Experimental results

Task: give the experimental result for H2O (ice VIII, I41/amd, 24 atoms per cell, 110 K, metastable at atmospheric pressure).
Answer: unit cell volume 161 Å³

Q: What unit cell volume has been measured for HoCrWO6 (polar orthorhombic, ordered Cr/W, Pna21, 36 atoms per cell, 300 K, Pna2_1 setting, neutron powder diffraction)?
A: 410.6 Å³.

Q: What unit cell volume has been measured for YBa2Cu3O6 (P4/mmm, Z = 1)?
A: 175.6 Å³.

Q: What unit cell volume has been measured for W3CoB3 (Cmcm, 28 atoms per cell)?
A: 286.7 Å³.

Q: What unit cell volume has been measured for BaPd5 (P6/mmm, 6 atoms per cell, quoted from Pearson's handbooks)?
A: 113.3 Å³.

Q: What unit cell volume has been measured for CaFe2As2 (tetragonal, I4/mmm, 10 atoms per cell, 297 K)?
A: 175.9 Å³.

Task: give the experimental result for KOs2O6 (β-pyrochlore, Fd-3m, Z = 8).
Answer: unit cell volume 1030 Å³

Q: What unit cell volume has been measured for BiI3 (R-3, hexagonal axes, Z = 6)?
A: 1014 Å³.

Task: give the experimental result for BaYbSi4N7 (hexagonal BaYbSi4N7 type, P63mc, 26 atoms per cell, single crystal, single-crystal XRD).
Answer: unit cell volume 309.3 Å³

Q: What unit cell volume has been measured for SrB4O7 (Pmn21, 24 atoms per cell, diffraction)?
A: 201 Å³.

Q: What unit cell volume has been measured for Ni2Hg2OF6 (Fd-3m, 88 atoms per cell, diffraction)?
A: 1101 Å³.

Q: What unit cell volume has been measured for EuZnGeS4 (alloy, Fddd, 224 atoms per cell, 296 K, single-crystal X-ray diffraction)?
A: 5161 Å³.

Task: give the experimental result for K2ZnS2O8 (P21/c, Z = 4, 293 K, diffraction).
Answer: unit cell volume 758.2 Å³

Task: give the experimental result for LiHO (P4/nmm, 6 atoms per cell, diffraction).
Answer: unit cell volume 54.5 Å³

Q: What unit cell volume has been measured for CuH3C2O2 (P21/m, Z = 4, 213 K, diffraction)?
A: 316.2 Å³.

Q: What unit cell volume has been measured for Ba2HfS4 (I4/mmm, Z = 2, powder X-ray diffraction)?
A: 370.3 Å³.